DFT results

film of ZrRu(111) [Pm-3m] on Sb2TeSe2(0001) [R3m] by r2SCAN+rVV10 => shortest distance across 2.70 Å
O0.6In0.4 glass, Pd_{In}, site average by hybrid DFT (HSE06) (remark: this method missed its lab check; a learned potential made the glass; only 2 of 6 sites gave a value) => vertical level above valence band (charge -3 to -2) 2.27 eV, vertical level below conduction band (charge -3 to -2) -0.21 eV
VP4 (C2/c) by DFT (r2SCAN) => mean Bader basin volume (V) 10.2 Å³, mean Bader basin volume (P) 17.8 Å³
chalcopyrite magnesium silicon diphosphide, single point on the r2SCAN geometry by PBE0 => calculated band gap 2.7 eV [experiment: band gap = 2.34 eV (chalcopyrite, UV-vis-NIR transmittance)]
rock-salt BaSe (Fm-3m) by revPBE+D3 => isotropic shear modulus 21.9 GPa, isotropic Young's modulus 55.1 GPa, isotropic Poisson's ratio 0.258, elastic constant C11 92.6 GPa, elastic constant C12 10.7 GPa, elastic constant C13 10.7 GPa
(As2)(S6)2(As4O6)2 (R-3m), (01-15) surface by r2SCAN+rVV10 => surface energy 0.1 J/m²
Sr4TiOsO8 (Cmmm) by hybrid DFT (HSE06) => calculated band gap 0.8 eV
La3RhSe2 (I4/mmm) by DFT (PBEsol) => density of states within about 0.2 eV of the Fermi level 0.834 states/eV per atom, shear modulus (Hill average) 31.95 GPa, Young's modulus (Hill average) 83.50 GPa, elastic constant C11 97.50 GPa, elastic constant C12 66.55 GPa, elastic constant C13 40.52 GPa
La2Cu2O5 (Pbam), -0.8% isotropic strain within the (100) plane by DFT (PBEsol) => volume 12 Å³ per atom [experiment: unstrained La2Cu2O5 (Pbam): volume = 12.52 Å³/atom (296 K, diffraction)]
hexagonal perovskite barium nickel trioxide, As_{Ni}, 1/6 substitution by r2SCAN+rVV10 (remark: doubtful: it includes the strain energy of another functional's geometry) => substitution energy -1.1 eV
MgTi2O5 (C2/c) by r2SCAN+U => volume 11 Å³ per atom [experiment: MgTi2O5 (Cmcm): volume = 11.37 Å³/atom (diffraction)]
FrMnP (P4/nmm) by r2SCAN+rVV10 => sizes of spin moments (with spin-orbit coupling, Mn) 3.86 μB
SiGe4C (P3m1) by hybrid DFT (HSE06) => density of states within about 0.2 eV of the Fermi level 0.059 states/eV per atom
Ca2Tc3O8 (C2/m) by hybrid DFT (HSE06) => calculated band gap 3.1 eV
sodium iron trifluoride (NaFeF3) (Cmcm), calculated at 300 K by r2SCAN+U => frequency below which heat is carried (50%) 80 cm-1, frequency below which heat is carried (90%) 290 cm-1
Sr4PbTe5 (I4/mmm) by r2SCAN shifted to the HSE06 gap+SOC => calculated onset above band gap 0.00 eV, onset of direct absorption at 10 per μm 1.75 eV, direct absorption at 589 nm 39 per μm, efficiency of an ideal solar cell 0.5 μm thick by direct absorption 33.2 %